Computed values

La3 Te4 [I-43d, No. 220] / r2SCAN0 / TD: 166 K [measured: Debye temperature = 205 K (calorimetric, low-temperature heat capacity)]
cubic gallium antimonide / r2SCANh / TD: 278 K [measured: Debye temperature = 266 K (zincblende, 300 K)]
tetraindium triselenide (In4Se3) [Pnnm, No. 58] / r2SCAN0 / TD: 185 K [measured: Debye temperature = 198 K (from elastic constants, ultrasonic pulse-echo)]
C15 HfV2 / PBE0 / TD: 359 K [measured: Debye temperature = 187 K (Laves phase, calorimetric)]
SrAuSi3 [I4mm] / HSE06 / TD: 336 K [measured: Debye temperature = 410 K (polycrystal, calorimetric, low-temperature specific heat)]
molybdenum borocarbide (Mo2BC) [Cmcm, No. 63] / B3LYP / TD: 704 K [measured: Debye temperature = 529 K (orthorhombic, calorimetric, counted per Mo atom only)]